Simulation summary

Al2S2Se (space group C2/m) by r2SCAN+D3(BJ) => volume per atom 21.0 Å3/atom
K2CrP2S7 (space group C2/m, no. 12) by r2SCAN+rVV10 => volume per atom 24.2 Å3/atom
V2Al (space group Cmcm, no. 63) by SCAN+rVV10 => volume per atom 13.8 Å3/atom
Co7Cu (space group Fm-3m, no. 225) by MACE-MPA-0 (machine-learned potential) => volume per atom 11.0 Å3/atom
Cu5Hg (space group Cmmm, no. 65) by HSE06 => volume per atom 13.5 Å3/atom
RbGeB3O7 (space group Pna21, no. 33) by r2SCAN => volume per atom 12.9 Å3/atom; vs measured: volume = 12.83 Å³/atom (293 K, diffraction)
ScSe (space group P63/mmc, no. 194) by SevenNet-0 (machine-learned potential) => volume per atom 20.8 Å3/atom; vs measured: ScSe (Fm-3m): volume = 20.09 Å³/atom (diffraction)
Ra2ZnP2 (space group Ibam, no. 72) by r2SCAN+rVV10 => volume per atom 30.2 Å3/atom
Mg2Au5Ge (space group Cmmm, no. 65) by r2SCAN => volume per atom 17.4 Å3/atom
Tl2GeF6 (space group P-3m1) by r2SCAN => volume per atom 15.9 Å3/atom
Y3CoCu2 (space group Pnma, no. 62) by r2SCAN => volume per atom 21.6 Å3/atom
MnCu2Au5 (space group Pbam, no. 55) by r2SCAN => volume per atom 15.8 Å3/atom
InI (space group Fm-3m, no. 225) by r2SCAN => volume per atom 42.4 Å3/atom; vs measured: InI (Cmcm): volume = 37.35 Å³/atom (diffraction)
zinc-blende BeS (space group F-43m) by r2SCAN+D3(BJ) => volume per atom 14.2 Å3/atom
ScCu4Al (space group F-43m, no. 216) by PET-MAD-S 1.6 (machine-learned potential) => volume per atom 13.6 Å3/atom
Ge5Te6 (space group R-3m, no. 166) by r2SCAN+D4 => volume per atom 27.6 Å3/atom
Ti8GeSi7 (space group P-1) by r2SCAN => volume per atom 14.9 Å3/atom
GeZnO2 (space group P4mm, no. 99) by rev-vdW-DF2 => volume per atom 15.0 Å3/atom
ScInN2 (space group P2/m, no. 10) by r2SCAN => volume per atom 12.1 Å3/atom
LaEuH5 (space group I41md, no. 109) by r2SCAN => volume per atom 12.4 Å3/atom
BaCuAs (space group Cmcm, no. 63) by PBEsol => volume per atom 28.7 Å3/atom
GaCuO2 (space group C2/m, no. 12) by r2SCAN => volume per atom 11.0 Å3/atom; vs measured: GaCuO2 (R-3m): volume = 11.32 Å³/atom (diffraction)
Ta3Sb2S6 (space group P63/mcm, no. 193) by r2SCAN => volume per atom 22.1 Å3/atom
NiSc7Br12 (space group R-3, no. 148) by r2SCAN+rVV10 => volume per atom 25.9 Å3/atom
Ba4As9P3 (space group P1, no. 1) by PBEsol => volume per atom 26.7 Å3/atom
CdPtSn2O6 (space group Cmmm, no. 65), +1.5% uniaxial strain along [001] by PBEsol => volume per atom 12.7 Å3/atom
RbKNiH6 (space group P3m1, no. 156) by r2SCAN+rVV10 => volume per atom 13.6 Å3/atom
LiSrBrCl2 (space group P21/m, no. 11) by r2SCAN+rVV10 => volume per atom 27.6 Å3/atom
BaI2·2H2O (space group C2/c, no. 15) by HSE06 => volume per atom 19.1 Å3/atom
W2V2CN3 (space group Cmmm) by r2SCAN => volume per atom 9.6 Å3/atom
CaZrIr (space group P4/nmm, no. 129) by SOGGA11 => volume per atom 25.7 Å3/atom
CaLa2Ga6 (space group P6/mmm, no. 191) by r2SCAN => volume per atom 23.6 Å3/atom